{"compound": "monoclinic BaPd2Sn3", "space_group": "C2/m", "method": "r2SCAN", "electronic DOS at the Fermi energy [per eV per atom]": 0.40}
{"compound": "triclinic Li4TcO4", "space_group": "P-1", "method": "r2SCAN", "largest on-site spin moment (sphere-integrated) [μB]": 1.28}
{"compound": "NaBiCrMoO8", "space_group": "I-4", "method": "r2SCAN", "principal EFG component Vzz at the Na site [×10²¹ V/m²]": 0.00, "principal EFG component Vzz at the Bi site [×10²¹ V/m²]": -8.93, "η of the EFG at Bi": 0.00, "magnitude of the Bi quadrupole coupling constant [MHz]": 91.1, "highest Bi NQR frequency [MHz]": 15.2, "principal EFG component Vzz at the Cr site [×10²¹ V/m²]": 3.72}
{"compound": "monoclinic Cs2RbPaS4", "space_group": "P2/m", "method": "r²SCAN+rVV10", "mean Bader effective charge QB of Cs [e]": 0.80, "mean Bader effective charge QB of Rb [e]": 0.79, "mean Bader effective charge QB of Pa [e]": 2.35, "mean Bader effective charge QB of S [e]": -1.18}
{"compound": "MgGa4Sn", "space_group": "P-1", "method": "r2SCAN", "calculated fundamental gap including spin–orbit effects [eV]": 0.00}
{"compound": "trigonal TiMo3N4", "space_group": "P-3m1", "method": "r2SCAN", "bulk modulus [GPa]": 350}
{"compound": "zircon-type scandium vanadate", "space_group": "I4_1/amd", "system": "O-site Cl", "method": "HSE06", "remark": "further charges may be stable", "emission FWHM at 300 K for hole capture in charge state 0 [eV]": 0.73}
{"compound": "monoclinic AuSiAs", "space_group": "C2", "method": "r²SCAN + spin-orbit coupling", "remark": "The undoped crystal's own electrons and holes change the coefficient by 10 μV/K or more up to 10¹⁸ per cm³ at 600 K and up to 10¹⁹ at 900 K, and the second set's often at heavier doping and lower temperature too. Those values hang on the gap, and on giving electrons and holes the same relaxation time. r2SCAN usually makes a gap too narrow. HSE06 gives these bands a gap of 0.78 eV", "Seebeck coefficient S of the undoped material in its most conductive direction at 300 K [μV/K]": 413, "Seebeck coefficient S of the undoped material in its most conductive direction at 600 K [μV/K]": 194, "Seebeck coefficient S of the undoped material in its most conductive direction at 900 K [μV/K]": 112, "thermoelectric power of the undoped crystal along its second-best conducting axis at 300 K [μV/K]": -898, "thermoelectric power of the undoped crystal along its second-best conducting axis at 600 K [μV/K]": 233, "thermoelectric power of the undoped crystal along its second-best conducting axis at 900 K [μV/K]": 185}
{"compound": "hexagonal TiPdAl", "space_group": "P6_3/mmc", "system": "(10-11) face, outermost layer Al, subsurface Ti", "method": "r2SCAN", "work function φ [eV]": 4.0}
{"compound": "rhombohedral K16LiV8Mn7H48", "space_group": "R3m", "system": "(0001) face", "method": "r²SCAN+rVV10", "surface energy per unit area [J/m²]": 0.6}
{"compound": "monoclinic BaAgBiS3", "space_group": "P2_1/m", "system": "neutral antisite Ba on the Bi sublattice, 24-atom simulation cell", "method": "DD-r²SCANH", "remark": "doubtful: a missing or small moment may come from starting with too little spin, or none", "calculated largest spacing between adjacent energy levels near the Fermi level [eV]": 2.036, "net magnetic moment of the simulation cell (spin only) [μB]": 0.000, "largest on-site spin moment [μB]": 0.000}
{"compound": "rhombohedral SrRhZnIn", "space_group": "R3m", "method": "r2SCAN", "principal EFG component Vzz at the Sr site [×10²¹ V/m²]": -5.85, "η of the EFG at Sr": 0.00, "magnitude of the Sr quadrupole coupling constant [MHz]": 43.1, "highest Sr NQR frequency [MHz]": 7.19, "principal EFG component Vzz at the Rh site [×10²¹ V/m²]": 2.37, "η of the EFG at Rh": 0.00}
{"compound": "K2Si2O5", "space_group": "Cc", "method": "vdW-DF3-opt2", "calculated Eg^dir [eV]": 4.34}
{"compound": "titanium dioxide(B)", "space_group": "C2/m", "system": "H interstitial defect", "method": "HSE06", "remark": "further charges may be stable", "ε(1+/0) − Ev [eV]": 3.95, "donor ionization energy (1+/0) [eV]": 0.43}
{"compound": "Ba(O2)2", "space_group": "C2", "method": "r2SCAN", "formation energy relative to the convex hull [meV per atom]": 86, "crystal binding energy relative to isolated atoms [eV per atom]": 3.86, "mass density [g/cm3]": 4.34}
{"compound": "RhSeBr", "space_group": "P21/m", "method": "r²SCAN+rVV10", "formation energy relative to the convex hull [meV per atom]": 0.0, "crystal binding energy relative to isolated atoms [eV per atom]": 3.90, "mass density [g/cm3]": 6.44}
{"compound": "NaScB14", "space_group": "Imma", "method": "r2SCAN", "average Bader volume of Na [Å³]": 7.7, "average Bader volume of Sc [Å³]": 8.4, "average Bader volume of B [Å³]": 8.2}
{"compound": "tetragonal Ba2ZnN2", "space_group": "I4/mmm", "system": "Zn-site Li, at the chemical potential limit most favorable to the defect", "method": "r²SCAN with HSE06 band edges", "ΔEf(q = -1) with the Fermi energy at the VBM [eV]": 2.00}
{"compound": "TiAgF6", "space_group": "P-1", "system": "+0.5% biaxial strain in the (001) plane", "method": "PBEsol", "lowest zone-centre optic mode frequency (negative when imaginary) [cm-1]": 69.63}
{"compound": "stillwellite-type BaBAsO5", "method": "r2SCAN", "mean atomic volume [Å³ per atom]": 14, "measured": "BaBAsO5 (P31): volume 13.54 Å³/atom (diffraction)"}
{"compound": "BaLa2In2S7", "space_group": "Pbam", "system": "electrons", "method": "r²SCAN + spin-orbit coupling", "600 K Seebeck coefficient when doped to 1e+18 carriers per cubic centimeter [μV/K]": -426, "600 K Seebeck coefficient when doped to 1e+19 carriers per cubic centimeter [μV/K]": -236, "600 K Seebeck coefficient when doped to 1e+20 carriers per cubic centimeter [μV/K]": -105}
{"compound": "a-Ge–Te–Se (50 at.% Ge, 25 at.% Te and 25 at.% Se)", "method": "r²SCAN+rVV10", "remark": "a learned potential made the glass; this method failed its lab check; its conductivities tend to be low", "AF thermal conductivity at 100 K [W m⁻¹ K⁻¹]": 0.164, "AF thermal conductivity at 150 K [W m⁻¹ K⁻¹]": 0.174, "AF thermal conductivity at 200 K [W m⁻¹ K⁻¹]": 0.178, "AF thermal conductivity at 250 K [W m⁻¹ K⁻¹]": 0.180, "AF thermal conductivity at 400 K [W m⁻¹ K⁻¹]": 0.182, "AF thermal conductivity at 500 K [W m⁻¹ K⁻¹]": 0.182}
{"compound": "cubic Ca6HfO8", "space_group": "Fm-3m", "system": "(210) face, outermost layer O, subsurface 2 Ca (out of Ca2HfO2) and O, from the bulk band edges", "method": "HSE06", "conduction band minimum below the vacuum level [eV]": -0.4}
{"compound": "trigonal BaCoTeO6", "space_group": "P312", "method": "Boltzmann equation in r²SCAN+U", "remark": "without scattering by spins", "κ_lat anisotropy ratio (max/min) at 300 K from BTE calculations using r2SCAN with a Hubbard U correction": 1.76, "minimum over directions of the lattice thermal conductivity κl at 300 K from Boltzmann transport using r2SCAN with a Hubbard U correction [W m⁻¹ K⁻¹]": 4.25, "average lattice thermal conductivity at 300 K (r2SCAN+U) [W m⁻¹ K⁻¹]": 6.05}